Computed values

compound & space group & system & functional & remark & result & observed \\
\hline
monoclinic ordered CuGaSe$_{0.5}$Te$_{1.5}$ & C2 & -3.6% biaxial strain parallel to (001) & PBEsol & - & lowest ω$_{opt}$(Γ) (< 0 if imaginary) 52.23 cm⁻¹ & - \\
monoclinic Au$_{3}$Sn$_{2}$Sb & C2/c & - & r²SCAN & - & DOS at E$_{F}$ with SOC 0.38 per eV per atom & - \\
orthorhombic Sr$_{3}$ScAs$_{3}$ & Pnma & - & r2SCAN+rVV10 & - & average QTAIM charge of Sr 1.41 e; average QTAIM charge of Sc 1.59 e; average QTAIM charge of As -1.95 e & - \\
hexagonal Ba$_{4}$OI$_{6}$ & P6$_{3}$mc & - & r2SCAN+rVV10 & - & volume 39.3 Å3/atom & volume 38.89 Å³/atom (150 K, diffraction) \\
tetragonal ordered Cs$_{0.5}$K$_{0.5}$NaTe & P4mm & - & r2SCAN+rVV10 & - & distance to the convex hull 22 meV atom⁻¹; cohesive energy (E$_{coh}$) 2.70 eV/atom; volumetric mass density 3.51 g/cm^3; DFT+SOC formation energy -1.197 eV/atom & - \\
triclinic CsRb$_{3}$TlBr$_{5}$ & P1 & - & HSE12s & - & Voigt–Reuss–Hill shear modulus 6.31 GPa; VRH Young's modulus 16.19 GPa; highest Γ-point phonon frequency of the simulation cell 99.36 cm⁻¹; mixing energy relative to Cs$_{4}$TlBr$_{5}$ and Rb$_{4}$TlBr$_{5}$ in the I4 structure 3.608 meV atom⁻¹; ν$_{VRH}$ 0.284; polycrystalline longitudinal elastic wave velocity v$_{l}$ 2.325 km/s & - \\
ScPd7Sb2 & I4/mmm & - & r²SCAN & - & principal EFG component V$_{zz}$ at the Sc site -0.19 ×10²¹ V/m²; EFG asymmetry parameter η at the Sc site 0.00; absolute value of eQV_zz/h at the scandium nucleus 1.03 MHz; highest pure quadrupole resonance frequency of scandium 0.221 MHz; principal EFG component V$_{zz}$ at the Sb site -7.41 ×10²¹ V/m²; EFG asymmetry parameter η at the Sb site 0.00 & - \\
SrTcO4F & C2/m & - & r²SCAN & - & distance to the convex hull 80 meV atom⁻¹; cohesive energy (E$_{coh}$) 5.27 eV/atom; volumetric mass density 3.34 g/cm^3 & - \\
orthorhombic MoNi$_{6}$Pt & Fmmm & - & r²SCAN & - & DOS at E$_{F}$ with SOC 0.86 per eV per atom & - \\
hexagonal SrNi & P6$_{3}$/mmc & - & r2SCAN+rVV10 & metallic, and in good metals electrons carry most of the heat & B/G ratio 2.41; longitudinal sound velocity v$_{L}$ 3.26 km/s; transverse speed of sound 1.69 km/s; Debye sound velocity v$_{D}$ 1.89 km/s; θ$_{D}$ 185 K; minimal lattice thermal conductivity (k$_{min}$) 0.40 W/m·K & - \\
monoclinic AuO & C2/c & - & r2SCAN, with independent particles & - & film k at 193 nm 1.17; real part of the film's complex refractive index at 193 nm 1.67 & - \\
tetragonal KNaLaNbO$_{5}$ & P4/nmm & vacant La site & r2SCAN with HSE06 band edges & - & PL band width W(300 K) for electron capture by the -2 state 0.80 eV & - \\
cubic NiLiAs & F$\bar{4}$3m & - & RPA@r2SCAN & doubtful: it includes the strain energy of another functional's geometry & ΔH$_{f}$ -0.37 eV/atom & - \\
monoclinic Cu$_{2}$HgSiTe$_{2}$Se$_{2}$(001) surface & C2 & terminated by half a layer of Hg over Te & r2SCAN+rVV10 & - & direction-averaged surface stress (tensile positive) 0.3 N/m & - \\
rhombohedral ordered In$_{0.5}$Al$_{0.5}$Te & R3m & - & r²SCAN & - & rigidity modulus 11 GPa; Young modulus 27 GPa & - \\
monoclinic Ca$_{2}$MnTaO$_{6}$ & P2$_{1}$/c & - & r2SCAN+U & - & m$_{e}$* (⊥ ab) 0.43 m0; electron effective mass m$_{e}$* along the b direction 0.97 m0; electron effective mass along a 1.0 m0 & - \\
trigonal U$_{2}$N$_{2}$Se(10$\bar{1}$0) surface & P$\bar{3}$m1 & terminated by half a layer of Se over UN & r²SCAN & - & outward relaxation of surface Se atoms relative to the slab center 0.01 Å & - \\
orthorhombic Ce$_{3}$Pb$_{5}$Sn$_{2}$ & Cmmm & Mössbauer hyperfine parameters of 119Sn & r²SCAN & - & isomer shift at Sn nuclei (CaSnO$_{3}$ or SnO$_{2}$ standard) 2.21 mm/s; quadrupole splitting (QS) at the Sn site 1.76 mm/s; principal EFG component V$_{zz}$ at the Sn site -19.7 ×10²¹ V/m²; EFG asymmetry parameter η at the Sn site 0.69 & - \\
hexagonal Na$_{6}$MnSe$_{4}$ & P6$_{3}$mc & - & r2SCAN+rVV10 & - & mean on-site force constant Φ$_{ii}$ of Na 34 N/m; mean on-site force constant Φ$_{ii}$ of Mn 114 N/m; mean on-site force constant Φ$_{ii}$ of Se 77 N/m & - \\
orthorhombic ordered CdSe$_{0.2}$Te$_{0.8}$ & Imm2 & - & LAK & doubtful: it includes the strain energy of another functional's geometry & ΔH$_{f}$ -0.64 eV/atom & - \\
CsZnI3 & Cmc21 & - & r2SCAN+rVV10 & - & distance to the convex hull 2 meV atom⁻¹; cohesive energy (E$_{coh}$) 2.52 eV/atom; volumetric mass density 4.61 g/cm^3; DFT+SOC formation energy -1.138 eV/atom & - \\
orthorhombic BaCaZnTe$_{3}$ & Cmcm & neutral Ba-on-Ca antisite defect, pure-element reservoirs, 36-atom supercell & LDA & doubtful: it includes the strain energy of another functional's geometry & defect formation energy -0.22 eV & - \\
glassy silicon-hydrogen (68 at.% Si and 32 at.% H, ρ = 1.842 g/cm³) & - & - & r2SCAN+rVV10 & a learned potential made the glass; the alloy has partly unmixed; this method failed its lab check; its conductivities tend to be low & κ$_{AF}$(600 K) 0.513 W/m·K & - \\
hexagonal LaMg$_{2}$ZnP$_{3}$ & P6$_{3}$/mmc & - & r²SCAN & without LO-TO splitting & ω$_{max}$(Γ) 423 cm⁻¹ & - \\